DFT results

Sc<sub>2</sub>Ni<sub>12</sub>P<sub>7</sub> in P-6; DFT (r2SCAN); shear elastic modulus 74.2 GPa; Young's modulus (Y) 198 GPa; Poisson's ratio 0.33; ρ 6.82 g cm⁻³; bulk modulus 194 GPa; universal anisotropy factor A<sub>U</sub> 0.03
La2Rh4Ge3As in P-4m2; DFT (r2SCAN); Drude plasma frequency 3.76 eV; v<sub>F</sub>,rms 4.63 ×10⁵ m/s; interconnect figure of merit ρλ 16.9 ×10⁻¹⁶ Ω m²; lowest free-carrier plasma energy 2.44 eV; maximum plasma energy ħω_p 4.26 eV; figure of merit ρλ along the optimal transport axis 13.0 ×10⁻¹⁶ Ω m²
FeB in Cmcm, +6.75% shear strain between [100] and [001]; BEEF-vdW (remark: without LO-TO splitting); highest-frequency Γ mode without LO–TO splitting 801 cm-1
L-cysteine form I (C<sub>3</sub>H<sub>7</sub>NO<sub>2</sub>S); r²SCAN+rVV10; ΔH<sub>f</sub> -0.46 eV atom⁻¹ [experiment: formation enthalpy = -534 kJ/mol]
Ag2Zn(CO3)2 in R-3; DFT (r2SCAN); highest polar LO phonon frequency 1514 cm-1
MgSn<sub>2</sub>O<sub>5</sub> in Cmcm, point defect Sb<sub>Sn</sub>; DD-RSH-CAM (remark: further charges may be stable); (+1/0) thermodynamic transition level above the valence band edge 5.18 eV; (+1/0) thermodynamic transition level below the conduction band edge 0.05 eV
BaCuF<sub>4</sub> in Cmc2<sub>1</sub>, T = 300 K; DFT (r2SCAN); phonon thermal conductivity 1.3 W m⁻¹ K⁻¹; monoisotopic lattice thermal conductivity 1.3 W m⁻¹ K⁻¹; lattice thermal conductivity at a crystallite size of 100 nm 1.1 W m⁻¹ K⁻¹; phonon thermal diffusivity D<sub>ph</sub> 0.49 mm²/s; heat capacity at constant volume (C<sub>v</sub>) 2.57 MJ/(m³ K); specific-heat-weighted anharmonic phonon linewidth in percent of frequency 7.4
(001)-oriented NbAs surface in I4<sub>1</sub>md, top layer Nb, then As; DFT (r2SCAN); E<sub>vac</sub> − E<sub>F</sub> 3.94 eV
RhCu4Al5 in P4/m; DFT (PBEsol); elastic stiffness c33 193.9 GPa; elastic stiffness c44 107.5 GPa; isotropic Poisson ratio (VRH) 0.308; polycrystalline longitudinal sound velocity 6.086 km s⁻¹; transverse sound velocity v<sub>t</sub> of the polycrystalline aggregate 3.203 km s⁻¹; Debye temperature Θ<sub>D</sub> from the average sound velocity 454.4 K
HfTaAs in Pnma; DFT (r2SCAN); Drude plasma frequency 3.30 eV; v<sub>F</sub>,rms 3.92 ×10⁵ m/s; interconnect figure of merit ρλ 19.8 ×10⁻¹⁶ Ω m²; lowest free-carrier plasma energy 2.94 eV; maximum plasma energy ħω_p 3.51 eV; figure of merit ρλ along the optimal transport axis 17.5 ×10⁻¹⁶ Ω m²
Sc<sub>2</sub>FeCu in P4/mmm; DFT (r2SCAN); energy width ΔE of the hyperbolic window 0.00 eV; mean imaginary dielectric constant ε₂ due to interband transitions at wavelengths of 800 to 2500 nm 20
Sr<sub>2</sub>CaZn<sub>4</sub>Ga<sub>3</sub> in P-4m2; DFT (r2SCAN); nearest-neighbour bond length d(Zn–Ga) 2.52 Å; nearest-neighbour bond length d(Ca–Zn) 2.89 Å; nearest-neighbour bond length d(Sr–Ga) 3.33 Å